First-principles data

We ran DFT (r2SCAN) on KCl3·2H2O (P-1) and found that its computed VBM–CBM gap is 2.52 eV. We ran r2SCAN, of the electrons alone, at long wavelengths on RhAgS2 (Fd-3m) and found that its refractive index is 4.693 and its birefringence Δn is 0.000. When Ni2LaP2 (I4/mmm) is calculated with DFT (r2SCAN), the density of states N(E) averaged over approximately EF ± 0.2 eV is 0.386 states/eV per atom, the unscreened plasma energy averaged over polarisation directions is 4.056 eV, the ωp (basal plane) is 3.886 eV, the bare c-axis plasma frequency ωp,c is 4.377 eV, the ρ0λ averaged over transport directions is 15.39 10⁻¹⁶ Ω m² and the basal-plane ρλ is 17.02 10⁻¹⁶ Ω m². When Li2Mg4S5 (P-3m1) is calculated with DFT (r2SCAN), the net spin moment is 0.00 Bohr magnetons per atom. When half-Heusler PdMnTe is calculated with DFT (PBE), the mass per unit volume is 7.58 g/cm^3, the energy relative to competing phases is 86 meV per atom, the atomisation energy per atom is 3.53 eV/atom and the density of states at the Fermi level is 0.06 per eV per atom. When LiN3 (R-3m) is calculated with DFT (PBEsol), the lowest optical-branch frequency at the BZ center (negative for an imaginary mode) is 114.5 cm-1, the average high-frequency dielectric constant is 2.830, the direction-averaged n(0) is 1.682 and the linear birefringence (e-ray index minus o-ray index) is 0.566. We ran DFT (r2SCAN) on Zn3Se6O13 (C2/c) and found that its net spin moment is 0.00 Bohr magnetons per atom. We ran DFT (r2SCAN) on Ca3Sb5AsO18 (P321) and found that its average electron effective mass is 0.39 m₀. When Pb2CaF6 (P-3m1) is calculated with DFT (r2SCAN), the electronic dielectric constant is 2.87, the lowest optic-mode frequency ω_opt,min is 47 cm-1 and the maximum phonon frequency ω_max is 437 cm-1. We ran DFT (PBEsol) on ordered CdSe0.5S0.5 (Cm) and found that its polycrystalline shear wave velocity is 1.733 km s⁻¹ and its Debye temperature (elastic) is 195.2 K. We ran PBEsol+DMFT at 600 K with a fixed double counting, paramagnetic on SnTi3H2 (P4_2/mmc) (double counting: fixed, kelvin: 600) and found that its paramagnetic DMFT band gap is 0.0 eV, its effective mass enhancement from dynamical mean-field theory is 1.4, its Sommerfeld parameter γ per f.u. in dynamical mean-field theory (DMFT) is 18.8 mJ/(mol K²), its largest long-time local moment (z component, paramagnetic DMFT) is 0.3 Bohr magnetons and its maximum DMFT instantaneous local moment √⟨m_z²⟩ is 1.67 Bohr magnetons. We ran DFT (PBEsol) on YCu (Pm-3m) and found that its elastic stiffness c44 is 40.39 GPa, its Poisson's ratio from the Hill-averaged bulk and shear moduli is 0.290, its polycrystalline longitudinal sound velocity is 4.505 km s⁻¹, its polycrystalline shear wave velocity is 2.449 km s⁻¹ and its Debye temperature (elastic) is 299.3 K. Experiment gives it a C44 of 32.3 GPa (300 K, experiment quoted from Morris et al. 2004) and a Poisson's ratio of 0.3 (from measured elastic constants). Experiment gives YCu (Pnma) a Debye temperature of 260 K (calorimetric, calorimetry 2-80 K).